{"compound": "PuBr₂F₄", "space_group": "P-1", "method": "r2SCAN+rVV10", "energy above the convex hull [meV/atom]": 83, "crystal binding energy relative to isolated atoms [eV atom⁻¹]": 4.17, "N(E_F) [per eV per atom]": 0.48, "unrenormalized Sommerfeld coefficient γ_0 [mJ/(mol K²)]": 7.98, "volumetric mass density [g cm⁻³]": 5.48, "ΔH_f (incl. SOC) [eV atom⁻¹]": -2.722}
{"compound": "Gd3Mn2C6", "space_group": "P63/m", "method": "r2SCAN", "energy above the convex hull [meV/atom]": 9, "crystal binding energy relative to isolated atoms [eV atom⁻¹]": 6.16, "N(E_F) [per eV per atom]": 0.22, "unrenormalized Sommerfeld coefficient γ_0 [mJ/(mol K²)]": 5.7, "volumetric mass density [g cm⁻³]": 7.47}
{"compound": "Hf₂TiCu₂Zn₅", "space_group": "P4/mbm", "method": "r2SCAN", "energy above the convex hull [meV/atom]": 30, "crystal binding energy relative to isolated atoms [eV atom⁻¹]": 3.49, "N(E_F) [per eV per atom]": 0.34, "unrenormalized Sommerfeld coefficient γ_0 [mJ/(mol K²)]": 7.9, "volumetric mass density [g cm⁻³]": 9.39, "ΔH_f (incl. SOC) [eV atom⁻¹]": -0.233}
{"compound": "Y₂NiIrZn", "space_group": "Imm2", "method": "r2SCAN", "energy above the convex hull [meV/atom]": 0.0, "crystal binding energy relative to isolated atoms [eV atom⁻¹]": 4.95, "N(E_F) [per eV per atom]": 0.55, "unrenormalized Sommerfeld coefficient γ_0 [mJ/(mol K²)]": 6.50, "volumetric mass density [g cm⁻³]": 8.56, "ΔH_f (incl. SOC) [eV atom⁻¹]": -0.647}
{"compound": "YMn₉Si₂", "space_group": "I4₁/amd", "method": "r2SCAN", "energy above the convex hull [meV/atom]": 40, "crystal binding energy relative to isolated atoms [eV atom⁻¹]": 3.78, "N(E_F) [per eV per atom]": 0.65, "unrenormalized Sommerfeld coefficient γ_0 [mJ/(mol K²)]": 18.2, "volumetric mass density [g cm⁻³]": 5.91}
{"compound": "Cs₅Rb₂OCl", "space_group": "Cmc2₁", "method": "r2SCAN+rVV10", "energy above the convex hull [meV/atom]": 67, "crystal binding energy relative to isolated atoms [eV atom⁻¹]": 1.95, "N(E_F) [per eV per atom]": 0.53, "unrenormalized Sommerfeld coefficient γ_0 [mJ/(mol K²)]": 11.25, "volumetric mass density [g cm⁻³]": 2.34}
{"compound": "SrZn4Ga2", "space_group": "Cmmm", "method": "r2SCAN", "energy above the convex hull [meV/atom]": 68, "crystal binding energy relative to isolated atoms [eV atom⁻¹]": 2.18, "N(E_F) [per eV per atom]": 0.27, "unrenormalized Sommerfeld coefficient γ_0 [mJ/(mol K²)]": 4.55, "volumetric mass density [g cm⁻³]": 6.31}
{"compound": "Pd3Au3Te8", "space_group": "R-3m", "method": "r2SCAN+rVV10", "energy above the convex hull [meV/atom]": 85, "crystal binding energy relative to isolated atoms [eV atom⁻¹]": 3.36, "N(E_F) [per eV per atom]": 0.59, "unrenormalized Sommerfeld coefficient γ_0 [mJ/(mol K²)]": 19.6, "volumetric mass density [g cm⁻³]": 8.61, "ΔH_f (incl. SOC) [eV atom⁻¹]": -0.159}
{"compound": "TiVC2", "space_group": "P63/mmc", "method": "r2SCAN", "energy above the convex hull [meV/atom]": 85, "crystal binding energy relative to isolated atoms [eV atom⁻¹]": 6.85, "N(E_F) [per eV per atom]": 0.48, "unrenormalized Sommerfeld coefficient γ_0 [mJ/(mol K²)]": 4.56, "volumetric mass density [g cm⁻³]": 5.37}
{"compound": "MgPt₆Sb", "space_group": "P4/mmm", "method": "r2SCAN", "energy above the convex hull [meV/atom]": 28, "crystal binding energy relative to isolated atoms [eV atom⁻¹]": 5.23, "N(E_F) [per eV per atom]": 0.51, "unrenormalized Sommerfeld coefficient γ_0 [mJ/(mol K²)]": 9.60, "volumetric mass density [g cm⁻³]": 17.27, "ΔH_f (incl. SOC) [eV atom⁻¹]": -0.409}
{"compound": "Ta₂Ru₃Rh₃", "space_group": "Pmmm", "method": "r2SCAN", "energy above the convex hull [meV/atom]": 27, "crystal binding energy relative to isolated atoms [eV atom⁻¹]": 6.82, "N(E_F) [per eV per atom]": 0.89, "unrenormalized Sommerfeld coefficient γ_0 [mJ/(mol K²)]": 16.72, "volumetric mass density [g cm⁻³]": 13.98, "ΔH_f (incl. SOC) [eV atom⁻¹]": -0.432}
{"compound": "Pd9Cu2In", "space_group": "P4/mmm", "method": "r2SCAN", "energy above the convex hull [meV/atom]": 22, "crystal binding energy relative to isolated atoms [eV atom⁻¹]": 4.12, "N(E_F) [per eV per atom]": 0.89, "unrenormalized Sommerfeld coefficient γ_0 [mJ/(mol K²)]": 25.1, "volumetric mass density [g cm⁻³]": 11.26}
{"compound": "CaMgPtGa", "space_group": "C2/m", "method": "r2SCAN", "energy above the convex hull [meV/atom]": 31, "crystal binding energy relative to isolated atoms [eV atom⁻¹]": 3.85, "N(E_F) [per eV per atom]": 0.48, "unrenormalized Sommerfeld coefficient γ_0 [mJ/(mol K²)]": 4.56, "volumetric mass density [g cm⁻³]": 6.51, "ΔH_f (incl. SOC) [eV atom⁻¹]": -0.759}
{"compound": "TmAu₃Al₇", "space_group": "R-3c", "method": "r2SCAN", "remark": "4f levels left out", "energy above the convex hull [meV/atom]": 0.0, "N(E_F) [per eV per atom]": 0.18, "unrenormalized Sommerfeld coefficient γ_0 [mJ/(mol K²)]": 4.6, "volumetric mass density [g cm⁻³]": 8.10, "ΔH_f (incl. SOC) [eV atom⁻¹]": -0.551}
{"compound": "Cu2Sb", "space_group": "P4/nmm", "method": "r2SCAN", "energy above the convex hull [meV/atom]": 31, "crystal binding energy relative to isolated atoms [eV atom⁻¹]": 3.41, "N(E_F) [per eV per atom]": 0.27, "unrenormalized Sommerfeld coefficient γ_0 [mJ/(mol K²)]": 1.92, "volumetric mass density [g cm⁻³]": 8.53, "ΔH_f (incl. SOC) [eV atom⁻¹]": 0.034, "measured": "density = 8.42 g/cm³ (cuprostibite, calculated from cell, natural mineral, X-ray), formation enthalpy = -2.75 kcal/mol"}
{"compound": "CaRh₆Ge₃Sb", "space_group": "P-6m2", "method": "r2SCAN", "energy above the convex hull [meV/atom]": 22, "crystal binding energy relative to isolated atoms [eV atom⁻¹]": 5.11, "N(E_F) [per eV per atom]": 0.32, "unrenormalized Sommerfeld coefficient γ_0 [mJ/(mol K²)]": 8.2, "volumetric mass density [g cm⁻³]": 9.33, "ΔH_f (incl. SOC) [eV atom⁻¹]": -0.655}
{"compound": "Ba2MnPuSe5", "space_group": "Cmc21", "method": "r2SCAN+rVV10", "energy above the convex hull [meV/atom]": 8, "crystal binding energy relative to isolated atoms [eV atom⁻¹]": 4.63, "N(E_F) [per eV per atom]": 0.19, "unrenormalized Sommerfeld coefficient γ_0 [mJ/(mol K²)]": 3.96, "volumetric mass density [g cm⁻³]": 6.12, "ΔH_f (incl. SOC) [eV atom⁻¹]": -1.844}
{"compound": "YNiGe3", "space_group": "Cmmm", "method": "r2SCAN", "energy above the convex hull [meV/atom]": 0.0, "crystal binding energy relative to isolated atoms [eV atom⁻¹]": 4.69, "N(E_F) [per eV per atom]": 0.25, "unrenormalized Sommerfeld coefficient γ_0 [mJ/(mol K²)]": 2.95, "volumetric mass density [g cm⁻³]": 6.80, "measured": "Sommerfeld coefficient = 3.6 mJ/(mol K²) (from the heat capacity, on a single crystal)"}
{"compound": "ScIrGe₂", "space_group": "Immm", "method": "r2SCAN", "energy above the convex hull [meV/atom]": 45, "crystal binding energy relative to isolated atoms [eV atom⁻¹]": 5.46, "N(E_F) [per eV per atom]": 0.34, "unrenormalized Sommerfeld coefficient γ_0 [mJ/(mol K²)]": 3.20, "volumetric mass density [g cm⁻³]": 8.97, "ΔH_f (incl. SOC) [eV atom⁻¹]": -0.725}
{"compound": "La₂YSb₂", "space_group": "P4/mbm", "method": "r2SCAN+rVV10", "energy above the convex hull [meV/atom]": 4, "crystal binding energy relative to isolated atoms [eV atom⁻¹]": 4.91, "N(E_F) [per eV per atom]": 0.72, "unrenormalized Sommerfeld coefficient γ_0 [mJ/(mol K²)]": 8.50, "volumetric mass density [g cm⁻³]": 6.44, "ΔH_f (incl. SOC) [eV atom⁻¹]": -1.237}
{"compound": "Sc2AsTe", "space_group": "P63/mmc", "method": "r2SCAN", "energy above the convex hull [meV/atom]": 0.0, "crystal binding energy relative to isolated atoms [eV atom⁻¹]": 4.85, "N(E_F) [per eV per atom]": 0.54, "unrenormalized Sommerfeld coefficient γ_0 [mJ/(mol K²)]": 5.12, "volumetric mass density [g cm⁻³]": 5.32, "ΔH_f (incl. SOC) [eV atom⁻¹]": -1.543}
{"compound": "La₉InSn₂", "space_group": "P4/mmm", "method": "r2SCAN", "energy above the convex hull [meV/atom]": 0.0, "crystal binding energy relative to isolated atoms [eV atom⁻¹]": 4.19, "N(E_F) [per eV per atom]": 1.15, "unrenormalized Sommerfeld coefficient γ_0 [mJ/(mol K²)]": 32.6, "volumetric mass density [g cm⁻³]": 6.84, "ΔH_f (incl. SOC) [eV atom⁻¹]": -0.500}
{"compound": "Ti₃MnB₄", "space_group": "Pmmm", "method": "r2SCAN", "energy above the convex hull [meV/atom]": 17, "crystal binding energy relative to isolated atoms [eV atom⁻¹]": 6.12, "N(E_F) [per eV per atom]": 0.25, "unrenormalized Sommerfeld coefficient γ_0 [mJ/(mol K²)]": 4.80, "volumetric mass density [g cm⁻³]": 5.16}
{"compound": "La₃MnGa₃Ge₂", "space_group": "P-62m", "method": "r2SCAN", "energy above the convex hull [meV/atom]": 118, "crystal binding energy relative to isolated atoms [eV atom⁻¹]": 4.17, "N(E_F) [per eV per atom]": 0.35, "unrenormalized Sommerfeld coefficient γ_0 [mJ/(mol K²)]": 7.38, "volumetric mass density [g cm⁻³]": 6.71}